With PET-OMat-S+D3(BJ) (machine-learned potential), we obtain for RbCdSbBr3Cl3 in P1, No. 1 (remark: doubtful: it relaxed to a cell whose proportions differ from the given one's by over 8%) a V/N of 33.3 A^3/atom.
Calculations on RbK2Ni2F7 in I4/mmm, No. 139 with r2SCAN+U yield a V/N of 14.4 A^3/atom.
With LDA+U, we obtain for AuVO3 in R-3, No. 148 a V/N of 11.6 A^3/atom.
Calculations on CuInZrSe3 in Cmcm, No. 63 with r2SCAN yield a V/N of 23.4 A^3/atom.
Calculations on Rb3ScTh2Te6 in C2/m, No. 12 with r2SCAN+rVV10 yield a V/N of 36.5 A^3/atom.
Calculations on Sr2AgO4 in I4/mmm with PBEsol yield a V/N of 14.2 A^3/atom.
With r2SCAN, we obtain for Zr3GeO8 in I-42m, No. 121 (P = 3 GPa) a V/N of 10.9 A^3/atom. Measurements on Zr3GeO8 (I-42m) at ambient pressure find a volume of 10.91 Å³/atom (diffraction).
With r2SCAN+rVV10, we obtain for CsRbAu2O2 in Amm2, No. 38 a V/N of 28.0 A^3/atom.
Calculations on α-sodium metavanadate with r2SCAN+D4 yield a V/N of 13.6 A^3/atom. When NaVO3 (Cc) is measured, the volume is 13.74 Å³/atom (diffraction).
Calculations on Mo in Im-3m (-0.8% biaxial strain in the (110) plane) with MEAM (force field) yield a V/N of 15.4 A^3/atom. As measured, unstrained Mo (Im-3m) has a volume of 15.59 Å³/atom (diffraction).
With r2SCAN, we obtain for LaSc5Al4 in P4/mmm a V/N of 21.5 A^3/atom.
Calculations on ordered Sn0.25Si0.25Ge0.5 in P-4m2, No. 115 with LDA yield a V/N of 24.4 A^3/atom.